{"compound": "Nb4Rh", "space_group": "R-3m", "method": "r2SCAN meta-GGA", "interband ε2 (3 eV)": 16, "interband ε2 (5 eV)": 14}
{"compound": "MgZn2S3", "space_group": "Imm2", "system": "Li on Zn's site", "method": "r²SCAN with HSE06 band edges", "transition level above valence band (0/-1) [eV]": 0.58, "transition level below conduction band (0/-1) [eV]": 3.11}
{"compound": "non-crystalline aluminum-oxygen (40 at.% Al and 60 at.% O)", "system": "tantalum on the aluminum site (Ta_Al), mean across sites", "method": "HSE06 hybrid DFT", "remark": "this method missed its lab check; a learned potential made the glass; often inside a band", "vertical level above valence band (charge +1 to 0) [eV]": 5.62, "vertical level below conduction band (charge +1 to 0) [eV]": -0.16, "vertical level above valence band (charge 0 to -1) [eV]": 6.08, "vertical level below conduction band (charge 0 to -1) [eV]": -0.62}
{"compound": "Zn2Te3O7(TeO3)", "space_group": "Pnma", "method": "r2SCAN meta-GGA", "electron density of states mass [m_e]": 2.5, "effective density of conduction states at 300 K [per cm³]": 9.9e+19, "distance to the next conduction band [eV]": 0.00, "hole mass [m_e]": 3.1, "hole density of states mass [m_e]": 4.6, "effective density of valence states at 300 K [per cm³]": 2.5e+20}
{"compound": "Sc3CSb", "space_group": "Cmcm, orthorhombic", "method": "r2SCAN meta-GGA", "states at the Fermi level per eV per atom of its element (Sc 3d)": 0.91, "states at the Fermi level per eV per atom of its element (C 2p)": 0.071, "states at the Fermi level per eV per atom of its element (Sb 5s)": 0.008, "states at the Fermi level per eV per atom of its element (Sb 5p)": 0.19}
{"compound": "TlAgCd2Se4", "space_group": "Pmn21, orthorhombic", "system": "neutral vacancy on the silver sublattice (V_Ag)", "method": "r²SCAN+rVV10", "change of the net moment by a vacancy [μB]": 0.00}
{"compound": "Tm3S4", "space_group": "C2/m, monoclinic", "method": "r²SCAN+rVV10", "remark": "4f moments left out", "net moment [μB/atom]": 0.00}
{"compound": "TiN(001) on LiTaO3(10−10) (lithium niobate structure)", "method": "r²SCAN+rVV10 with HSE06 band edges", "electron barrier [eV]": 0.706}
{"compound": "Cs3NaS", "space_group": "Pm-3m, cubic", "system": "at the lattice parameters of Cs3NaSe", "method": "B3PW91", "computed band gap [eV]": 1.16}
{"compound": "monoclinic HfO2", "space_group": "P21/c, monoclinic", "system": "tantalum on the hafnium site neighboring calcium on the hafnium site (Ta_Hf–Ca_Hf)", "method": "PBE0", "remark": "the host may rearrange around Ca_Hf–Ta_Hf(+1)", "transition level above valence band (+1/-1) [eV]": 1.36}
{"compound": "ScZr2", "space_group": "Cmcm, orthorhombic", "method": "r2SCAN meta-GGA", "volume [Å³/atom]": 23.7}
{"compound": "Ga5Si", "space_group": "P-62m, hexagonal", "method": "PET-MAD-S 1.6 (machine-learned potential)", "lowest optical phonon at the zone centre (negative if imaginary) [cm⁻¹]": -54.69}
{"compound": "jamesonite Pb4FeSb6S14", "method": "r²SCAN+D4", "spin moment of Fe [μB]": 3.35}
{"compound": "C4H16Cl2CuN4O8", "space_group": "P-1, triclinic", "method": "r²SCAN+rVV10", "magnetisation [T]": 0.038}
{"compound": "SnO2(100) (P42/mnm)/CaSc2O4(001) (Pnma) stack", "method": "r²SCAN+rVV10", "work of separation [J/m²]": 1.72, "shortest distance across [Å]": 2.03, "interface dipole [eV]": 1.28}
{"compound": "Cd2Zn2S3Te", "space_group": "Amm2, orthorhombic", "system": "under 4 GPa pressure", "method": "r2SCAN meta-GGA", "remark": "without LO-TO splitting", "top optical phonon [cm-1]": 319}
{"compound": "LiSc2RuO6", "space_group": "P21/c, monoclinic", "method": "HSE06 hybrid DFT", "computed band gap [eV]": 2.61}
{"compound": "HfTi2AuC", "space_group": "P4/mmm, tetragonal", "method": "r2SCAN meta-GGA", "quadrupole coupling size (Ti) [MHz]": 75.5, "highest NQR line (Ti) [MHz]": 16.2, "field gradient Vzz (C) [×10²¹ V/m²]": 0.17, "field gradient's asymmetry (C)": 0.00}
{"compound": "RbZn(HSeO3)2Cl", "space_group": "P2/c, monoclinic", "system": "vacancy on the chlorine sublattice (V_Cl), growth conditions giving the lowest defect formation energy", "method": "r²SCAN with HSE06 band edges", "formation energy with Fermi level at valence band top (charge +1) [eV]": -1.33, "formation energy with Fermi level at valence band top (charge 0) [eV]": 2.85, "formation energy with Fermi level at valence band top (charge -1) [eV]": 7.10}
{"compound": "MoSiN2", "space_group": "P3m1", "system": "on the lattice of MoAlN2", "method": "OFR2", "density of states within about 0.2 eV of the Fermi level [states/eV per atom]": 0.176, "mean Fermi velocity [10⁵ m/s]": 1.294}
{"compound": "Li4As2O7", "space_group": "P-1, triclinic", "system": "at a temperature of 600 K", "method": "r2SCAN meta-GGA", "lattice thermal conductivity [W/(m K)]": 3.1, "isotopically pure lattice thermal conductivity [W/(m K)]": 3.1, "lattice thermal conductivity in 100 nm grains [W/(m K)]": 2.5, "lattice thermal diffusivity [mm²/s]": 0.97, "isochoric heat capacity [MJ/(m³ K)]": 3.20, "heat capacity weighted anharmonic linewidth percent of frequency": 4.6}
{"compound": "MnCuZn6", "space_group": "P4/mmm, tetragonal", "system": "under biaxial strain of +2% in the (001) plane", "method": "r²SCAN+rVV10", "net moment [μB/atom]": 0.42}
{"compound": "SrPbCl4", "space_group": "I41/amd", "method": "r²SCAN+rVV10", "field gradient Vzz (Sr) [×10²¹ V/m²]": 0.068, "field gradient's asymmetry (Sr)": 0.00, "quadrupole coupling size (Sr) [MHz]": 0.505, "highest NQR line (Sr) [MHz]": 0.084, "field gradient Vzz (Pb) [×10²¹ V/m²]": 0.006, "field gradient's asymmetry (Pb)": 0.00}
{"compound": "GdO2", "space_group": "C2/m, monoclinic", "system": "at a temperature of 300 K", "method": "r2SCAN meta-GGA", "frequency below which heat is carried (50%) [cm-1]": 68, "frequency below which heat is carried (90%) [cm-1]": 158}
{"compound": "Dy5Ga3", "space_group": "I4/mcm, tetragonal", "method": "r2SCAN meta-GGA", "mean Bader charge (Dy) [e]": 1.20, "mean Bader charge (Ga) [e]": -2.00}
{"compound": "ZrNb2N3", "space_group": "P-6m2", "system": "S substituting for N (site 1 of 3), 1 in 24", "method": "OFR2", "density of states within about 0.4 eV of the Fermi level [states/eV per atom]": 0.314}
{"compound": "V4CrFe", "space_group": "P4/mmm, tetragonal", "method": "DFT (PBEsol)", "density of states within about 0.2 eV of the Fermi level [states/eV per atom]": 0.672}
{"compound": "PbGd2S4", "space_group": "I-42d, tetragonal", "method": "HSE06 hybrid DFT", "computed least direct gap [eV]": 3.09, "density [g/cm³]": 6.91, "energy above competing phases [meV/atom]": 55}
{"compound": "BaMg2P2", "space_group": "P-3m1, trigonal", "method": "HSE06+SOC", "undoped Seebeck coefficient with scattering by density of states (900 K) [μV/K]": -535}
{"compound": "LaCoAl4", "space_group": "Pmma", "measured": "volume 18.40 Å³/atom (diffraction)", "method": "r2SCAN meta-GGA", "volume [Å³/atom]": 18.1}
{"compound": "orthorhombic ZnSiN2", "space_group": "Pna21, orthorhombic", "system": "neutral vacancy on the zinc sublattice (V_Zn), Zn-rich growth conditions", "method": "r2SCAN meta-GGA", "unrelaxed formation energy [eV]": 5.65, "change of net moment [μB]": 2}
{"compound": "Ti2VSi2", "space_group": "P4/mbm, tetragonal", "system": "uniaxial [110] strain of +1%", "method": "MACE-MPA-0 (machine-learned potential)", "volume [Å³/atom]": 14.7}